With r2SCAN+rVV10, we obtain for orthorhombic BrCl (bromine monochloride) (#63) a volume of 28.1 Å³/atom.
With EAM (force field), we obtain for hcp Co (P63/mmc) (+1% uniaxial strain along [1-100]) a volume of 11.2 Å³/atom. Experiment gives unstrained Co (P63/mmc) a volume of 11.08 Å³/atom (diffraction).
With HSE06, we obtain for rhombohedral ZnScSe₂ (#166) a volume of 20.7 Å³/atom.
Calculations on triclinic C₁₅H₁₂F₂O₂ (#2) with r2SCAN+rVV10 yield a volume of 9.5 Å³/atom.
With r2SCAN, we obtain for Ba3ZrNb2O9 (P63/mmc) a volume of 14.6 Å³/atom.
Calculations on orthorhombic AgAuS (#46) with SCAN+rVV10 (remark: doubtful: the cell isn't fully relaxed) yield a volume of 22.3 Å³/atom.
Calculations on rhombohedral NaIn₂BiI₆ (#146) with HISS yield a volume of 44.2 Å³/atom.
Calculations on monoclinic SnTaNbO₆ (#8) with r2SCAN+rVV10 yield a volume of 14.5 Å³/atom.